Simulation summary

Compound & Symmetry & Theory & Remark & Result & experiment \\
\hline
LuBiO$_{4}$ & C2/c & DFT-HSE06 & - & high-frequency dielectric constant ε$_{∞}$ 5.10; optical refractive index 2.26; birefringence 0.161; R (below E$_{g}$) 0.149; electronic polarizability 10.5 Å³ per formula unit & - \\
Ca$_{2}$Bi & I4/mmm & DFT-HSE06 & - & high-frequency dielectric constant ε$_{∞}$ 11.9; optical refractive index 3.46; birefringence 0.064; R (below E$_{g}$) 0.304; electronic polarizability 18.3 Å³ per formula unit & - \\
half-Heusler ZrCoSb & F$\bar{4}$3m & DFT-HSE06 & - & high-frequency dielectric constant ε$_{∞}$ 15.8; optical refractive index 3.97; birefringence 0.000; R (below E$_{g}$) 0.357; electronic polarizability 11.1 Å³ per formula unit & - \\
Ba$_{3}$Rh$_{2}$MoO$_{9}$ & P6$_{3}$/mmc & DFT-HSE06 & - & high-frequency dielectric constant ε$_{∞}$ 6.06; optical refractive index 2.46; birefringence 0.152; R (below E$_{g}$) 0.178; electronic polarizability 30.4 Å³ per formula unit & - \\
AgBiSCl$_{2}$ & Cmcm & DFT-HSE06 & - & high-frequency dielectric constant ε$_{∞}$ 5.88; optical refractive index 2.42; birefringence 0.267; R (below E$_{g}$) 0.173; electronic polarizability 18.0 Å³ per formula unit & - \\
Zn$_{2}$(SeO$_{3}$)F$_{2}$ & Pnma & DFT-r2SCAN & - & high-frequency dielectric constant ε$_{∞}$ 3.22; ionic dielectric constant ε$_{ion}$ 5.89; optical refractive index 1.79; birefringence 0.123; R (below E$_{g}$) 0.081; electronic polarizability 9.76 Å³ per formula unit & - \\
LaF3 & P63/mmc & DFT-HSE06 & - & high-frequency dielectric constant ε$_{∞}$ 2.63; optical refractive index 1.62; birefringence 0.004; R (below E$_{g}$) 0.056; electronic polarizability 4.62 Å³ per formula unit & LaF3 (P-3c1): refractive index = 1.6 (single crystal, at 550 nm, birefringent) \\
ZnIr$_{2}$S$_{4}$ & Fd$\bar{3}$m & DFT-HSE06 & - & high-frequency dielectric constant ε$_{∞}$ 8.89; optical refractive index 2.98; birefringence 0.000; R (below E$_{g}$) 0.248; electronic polarizability 21.6 Å³ per formula unit & - \\
BaCo$_{2}$Si$_{2}$O$_{7}$ & C2/c & DFT-HSE06 & - & high-frequency dielectric constant ε$_{∞}$ 3.03; optical refractive index 1.74; birefringence 0.027; R (below E$_{g}$) 0.073; electronic polarizability 15.4 Å³ per formula unit & - \\
Cu$_{3}$VSe$_{2}$S$_{2}$ & Cmm2 & DFT-r2SCAN & - & high-frequency dielectric constant ε$_{∞}$ 7.31; ionic dielectric constant ε$_{ion}$ 0.38; optical refractive index 2.70; birefringence 0.039; R (below E$_{g}$) 0.212; electronic polarizability 26.6 Å³ per formula unit & - \\
Na$_{5}$H$_{7}$Se$_{4}$O$_{18}$ & P$\bar{1}$ & DFT-HSE06 & - & high-frequency dielectric constant ε$_{∞}$ 2.37; optical refractive index 1.54; birefringence 0.061; R (below E$_{g}$) 0.045; electronic polarizability 29.9 Å³ per formula unit & - \\
Y3MnAlS7 & No. 173 & r2SCAN and HSE06 & - & high-frequency dielectric constant ε$_{∞}$ 6.24; ionic dielectric constant ε$_{ion}$ 9.77; optical refractive index 2.50; birefringence 0.036; R (below E$_{g}$) 0.183; electronic polarizability 37.9 Å³ per formula unit & - \\
Sc$_{3}$MoO$_{6}$ & R$\bar{3}$ & r2SCAN+U and HSE06 & - & high-frequency dielectric constant ε$_{∞}$ 4.36; ionic dielectric constant ε$_{ion}$ 9.05; optical refractive index 2.09; birefringence 0.011; R (below E$_{g}$) 0.124; electronic polarizability 15.2 Å³ per formula unit & - \\
Sr2AgIrO6 & P-1 & DFT-HSE06 & - & high-frequency dielectric constant ε$_{∞}$ 7.93; optical refractive index 2.82; birefringence 0.730; R (below E$_{g}$) 0.226; electronic polarizability 22.9 Å³ per formula unit & - \\
PbFCl-type barium fluorobromide & - & DFT-HSE06 & - & high-frequency dielectric constant ε$_{∞}$ 3.05; optical refractive index 1.75; birefringence 0.022; R (below E$_{g}$) 0.074; electronic polarizability 7.25 Å³ per formula unit & refractive index = 1.724 (powder, at 589 nm, along c, grain immersion in white light) \\
trigonal Co$_{3}$B$_{7}$O$_{13}$Cl boracite & - & DFT-HSE06 & - & high-frequency dielectric constant ε$_{∞}$ 3.14; optical refractive index 1.77; birefringence 0.036; R (below E$_{g}$) 0.077; electronic polarizability 22.0 Å³ per formula unit & - \\
CoO(SO$_{4}$) & C2/c & DFT-HSE06 & - & high-frequency dielectric constant ε$_{∞}$ 9.90; optical refractive index 3.15; birefringence 2.636; R (below E$_{g}$) 0.268; electronic polarizability 14.3 Å³ per formula unit & - \\
Cs$_{2}$ZrSe$_{3}$ & Cmcm & r2SCAN and r2SCAN+rVV10 & - & high-frequency dielectric constant ε$_{∞}$ 4.61; ionic dielectric constant ε$_{ion}$ 5.08; optical refractive index 2.15; birefringence 0.433; R (below E$_{g}$) 0.133; electronic polarizability 28.8 Å³ per formula unit & - \\
bismuth niobate & Pnna & DFT-HSE06 & - & high-frequency dielectric constant ε$_{∞}$ 5.18; optical refractive index 2.28; birefringence 0.068; R (below E$_{g}$) 0.152; electronic polarizability 11.7 Å³ per formula unit & - \\
Hf2Ni2InSb & I-42d & DFT-r2SCAN & - & high-frequency dielectric constant ε$_{∞}$ 19.8; ionic dielectric constant ε$_{ion}$ 5.25; optical refractive index 4.45; birefringence 0.005; R (below E$_{g}$) 0.401; electronic polarizability 23.1 Å³ per formula unit & - \\
h-magnesium oxide & P6$_{3}$/mmc & DFT-r2SCAN & - & high-frequency dielectric constant ε$_{∞}$ 2.82; ionic dielectric constant ε$_{ion}$ 4.06; optical refractive index 1.68; birefringence 0.004; R (below E$_{g}$) 0.064; electronic polarizability 1.99 Å³ per formula unit & MgO (Fm-3m): electronic permittivity = 2.95 (square of refractive index), refractive index = 1.7 (infrared material) \\
Sr5Nb4O15 & P-3c1 & BLYP & - & high-frequency dielectric constant ε$_{∞}$ 4.74 & - \\
Ba$_{3}$Ti$_{2}$VO$_{8}$ & P$\bar{3}$m1 & r2SCAN+U and HSE06 & has imaginary modes & high-frequency dielectric constant ε$_{∞}$ 4.04; optical refractive index 2.01; birefringence 0.066; R (below E$_{g}$) 0.113; electronic polarizability 26.2 Å³ per formula unit; highest polar longitudinal optical phonon frequency 898 cm^-1 & - \\
Mg$_{4}$GeSi & P4/mmm & DFT-r2SCAN & - & high-frequency dielectric constant ε$_{∞}$ 12.9; ionic dielectric constant ε$_{ion}$ 6.75; optical refractive index 3.59; birefringence 0.000; R (below E$_{g}$) 0.319; electronic polarizability 24.4 Å³ per formula unit & - \\